Within MACE-MPA-0 (machine-learned potential), L12 LaPd3 (remark: without LO-TO splitting) is found to have a highest phonon wavenumber at q = 0 (without LO–TO splitting) of 128 1/cm.

Within PBEsol, gamma-VH2 (remark: without LO-TO splitting) is found to have a highest phonon wavenumber at q = 0 (without LO–TO splitting) of 1383 1/cm.

Within PBEsol, trigonal TiRu3Al2 (space group P-3m1, trigonal) (remark: without LO-TO splitting) is found to have a highest phonon wavenumber at q = 0 (without LO–TO splitting) of 350 1/cm.

tetragonal Ba2AuGaO4 (space group P4/mmm, tetragonal) was studied in SevenNet-0 (machine-learned potential) (remark: without LO-TO splitting), where its highest phonon wavenumber at q = 0 (without LO–TO splitting) equals 358 1/cm.

orthorhombic PtSi (space group Pnma) was studied in PET-OMAD-S (machine-learned potential) (remark: without LO-TO splitting), where its highest phonon wavenumber at q = 0 (without LO–TO splitting) equals 415 1/cm.

Within PBEsol, cubic NbCoSn (space group F-43m, cubic) (remark: without LO-TO splitting) is found to have a highest phonon wavenumber at q = 0 (without LO–TO splitting) of 259 1/cm.

Within PET-OMat-S (machine-learned potential), ZrNiGe half-Heusler (remark: without LO-TO splitting) is found to have a highest phonon wavenumber at q = 0 (without LO–TO splitting) of 245 1/cm.

Experimentally, unstrained Mg2Sn (antifluorite, Fm-3m) has a highest zone-centre phonon of 221 cm⁻¹ (ceramic, 300 K, Raman spectroscopy). antifluorite Mg2Sn (space group Fm-3m) (+1.5% biaxial strain in the (001) plane) was studied in optB88-vdW (remark: without LO-TO splitting), where its highest phonon wavenumber at q = 0 (without LO–TO splitting) equals 248 1/cm.

WPt2 (space group Immm) was studied in PBEsol (remark: without LO-TO splitting), where its highest phonon wavenumber at q = 0 (without LO–TO splitting) equals 190 1/cm.

CuAu-ordered AlGaAs2 (space group P-4m2, tetragonal) was studied in PET-OMAD-S (machine-learned potential) (remark: without LO-TO splitting), where its highest phonon wavenumber at q = 0 (without LO–TO splitting) equals 358 1/cm.

tetragonal Ge2Si (space group I41/amd, tetragonal) was studied in PET-OMAD-S (machine-learned potential) (remark: without LO-TO splitting), where its highest phonon wavenumber at q = 0 (without LO–TO splitting) equals 392 1/cm.

Within PET-MAD-S 1.6 (machine-learned potential), Li3WF6 (space group Fm-3m) (remark: without LO-TO splitting) is found to have a highest phonon wavenumber at q = 0 (without LO–TO splitting) of 621 1/cm.